Q: What does DFT-r2SCAN give for Pt2SnY6 (space group Immm, no. 71)?
A: The mean atomic volume is 27.0 Å³/atom.

Q: What does DFT-r2SCAN give for lacunar spinel GaSe8V4 (space group F-43m, no. 216)?
A: The mean atomic volume is 20.4 Å³/atom.
Measurements on GaSe8V4 (F-43m) find a volume of 20.02 Å³/atom (diffraction).

Task: estimate the DFT-r2SCAN result for ordered In0.5Al1.5O3 (space group R-3, no. 148).
Answer: mean atomic volume 9.5 Å³/atom

Q: What does r²SCAN+U give for Co4Cu3MgO12 (space group Im-3, no. 204)?
A: The mean atomic volume is 8.7 Å³/atom.

Q: What does DFT-r2SCAN give for Ge2Hf3SiTi3 (space group P-62m, no. 189)?
A: The mean atomic volume is 17.5 Å³/atom.

Q: What does DFT-r2SCAN give for PdTe4Ti2 (space group C2/m, no. 12)?
A: The mean atomic volume is 24.5 Å³/atom.

Q: What does r²SCAN+rVV10 give for Ag3Br6Lu (space group P2/m, no. 10)?
A: The mean atomic volume is 27.5 Å³/atom.

Q: What does rVV10 give for Bi4Si3O12 (space group I-43d)?
A: The mean atomic volume is 14.8 Å³/atom.
Measurements on it find a volume of 14.32 Å³/atom (diffraction).

Task: estimate the DFT-PBEsol result for LuMn2Sn2 (space group I4/mmm, no. 139) (remark: not the ground state).
Answer: mean atomic volume 20.2 Å³/atom

Task: estimate the DFT-r2SCAN result for Y4PtSn8 (space group Pmm2).
Answer: mean atomic volume 25.6 Å³/atom

Task: estimate the r²SCAN+D3(BJ)-ATM result for LuLa3O (space group Pm-3m).
Answer: mean atomic volume 27.2 Å³/atom

Q: What does DFT-r2SCAN give for Ca3Ga3O14SbSi2 (space group P321, no. 150)?
A: The mean atomic volume is 12.3 Å³/atom.